Simulation summary

- tetragonal Rh₂Ru₄NbTa [#123], Ti substitutional on Nb (Ti_Nb), 1 in 4: SevenNet-0 (machine-learned potential) substitutional energy -0.54 eV
- hexagonal Ga₃Co₂Ti₃ [#189]: r²SCAN (remark: metallic, and in good metals electrons carry most of the heat) K/G 1.71, speed of longitudinal sound waves 6.11 km s⁻¹, transverse speed of sound 3.50 km s⁻¹, vm 3.89 km s⁻¹, Debye characteristic temperature 478 K, theoretical minimum κL 1.2 W m-1 K-1
- monoclinic Cu₂SiTe₃ [#9], (021) surface, terminated by half a layer of Te, with Cu, Te and Si beneath, from the bulk band edges: HSE06 surface ionization potential 4.61 eV
- La2Pt4AuGa3 [P-4m2]: r²SCAN worst-axis ρ0λ 25.4 ×10⁻¹⁶ Ω m²
- cubic double perovskite CrSr₂SbO₆: r²SCAN+U antimony electric field gradient (EFG) asymmetry parameter 0.00, Sb NQCC (absolute value) 0.177 MHz, maximum antimony nuclear quadrupole resonance (NQR) frequency 0.053 MHz, principal EFG component Vzz at the O site 9.93 ×10²¹ V/m², oxygen electric field gradient (EFG) asymmetry parameter 0.00, O NQCC (absolute value) 6.15 MHz
- orthorhombic BaO₂ [#63], -1.2% uniaxial strain along [010]: HSE06 calculated energy band gap 4.22 eV
- β-K2CO3 [C2/c]: r²SCAN (remark: elastically unstable) C46 -7.1 GPa
- L21 AlRu₂Nb: r²SCAN a-axis length 6.154 Å, crystallographic density Dx 9.177 g/cm³, mean nearest-neighbour (NN) spacing 2.665 Å, min. Al–1NN distance 2.665 Å, largest Al–ligand distance in the first coordination shell 2.665 Å; vs expt.: a = 6.135 Å (diffraction)
- rhombohedral Au [#166]: r²SCAN ħω_p 9.14 eV, Fermi velocity vF (rms) 14.4 ×10⁵ m/s, ρλ 8.52 ×10⁻¹⁶ Ω m², lowest plasma frequency ωp 9.09 eV, largest principal value of ωp 9.16 eV, resistivity–mean free path product along the best axis 8.49 ×10⁻¹⁶ Ω m²; vs expt.: Au (Fm-3m): plasma energy = 9.06 eV (Drude fit to measured dielectric function)
- CaPtSb [P-6m2]: r²SCAN λ_dip (reflectance) 730 nm, reflectance at the dip 35 %
- orthorhombic Cu₅PtY₆ [#65]: r²SCAN ħω_p 4.32 eV, Fermi velocity vF (rms) 5.21 ×10⁵ m/s, ρλ 14.4 ×10⁻¹⁶ Ω m², lowest plasma frequency ωp 4.24 eV, largest principal value of ωp 4.42 eV, resistivity–mean free path product along the best axis 13.7 ×10⁻¹⁶ Ω m²
- rhombohedral Mg₁₇Ba₂ [#166], (01-12) surface, terminated by half a layer of Mg, with Ba beneath: r²SCAN out-of-plane displacement of outer magnesium atoms (positive away from the slab centre) -0.15 Å
- tetragonal HfBa₂O₄ [#139], Cl substitutional on O (Cl_O), site 4e at 0 0 0.16: HSE06 E(0/+) - E_VBM 4.85 eV, E_CBM - E(0/+) 0.00 eV
- trigonal ZnCaSbH [#156]: HSE06 calculated energy band gap 1.56 eV
- Ge₁₅Ti₁₃.₃Si₅O₆₆.₇ glass: r²SCAN (remark: a learned potential made the glass) zero-frequency dielectric constant 9.799
- tetragonal In₂Te₃ [#109], Sb substitutional on Te (Sb_Te), site 8b at 0 0.24 0.23, in the growth that favours it most: r²SCAN+rVV10 with HSE06 band edges formation energy for EF in the middle of the band gap 1.20 eV
- tetragonal HfMg₂ [#139]: r²SCAN E_f 0.08 eV/atom
- cubic K₈OSe₃ [#221]: HSE06 calculated lowest direct bandgap 2.57 eV, crystallographic density Dx 2.33 g/cm³, energy relative to competing phases 54 meV atom⁻¹
- trigonal Ga₃InN₃As [#156], on the lattice of InAl3N3As: HSEsol calculated energy band gap 0.00 eV
- wurtzite GaN [P63mc], C on Ga's site next to interstitial H: r²SCAN pairing energy for C_Ga⁺ + Hᵢ⁺ -> (C_Ga-Hᵢ)²⁺ (energy released on pairing) 1.70 eV, pairing energy for C_Ga⁺ + Hᵢ⁻ -> (C_Ga-Hᵢ)⁰ (energy released on pairing) 2.86 eV
- monoclinic Co₂Y₃La₂ [#12]: r²SCAN ħω_p 2.58 eV, Fermi velocity vF (rms) 2.93 ×10⁵ m/s, ρλ 23.1 ×10⁻¹⁶ Ω m², lowest plasma frequency ωp 2.22 eV, largest principal value of ωp 2.98 eV, resistivity–mean free path product along the best axis 18.1 ×10⁻¹⁶ Ω m²
- orthorhombic Ni₄Ti₂ScGe₄ [#71]: r²SCAN unscreened intraband plasma energy 2.23 eV, minimum principal-axis bare plasma energy ħω_p,min 1.71 eV, lowest plasmon frequency 17.93 eV, αs (opaque sample) 47 %, luminous transmittance T_lum for a 10 nm thin film 19 %, spectral width of the indefinite-permittivity range 0.00 eV
- Rb2AgAsCl6 [Fm-3m]: r²SCAN+rVV10 electron density-of-states effective mass 0.89 m0, effective conduction band density of states (300 K) 2.1e+19 per cm³, ΔE to next CB 2.11 eV, effective hole mass 0.39 m0, hole density-of-states effective mass 1.0 m0, effective density of states in the valence band at 300 K 2.7e+19 per cm³
- BeO [Pm-3n]: r²SCAN electron effective mass m* 0.55 m0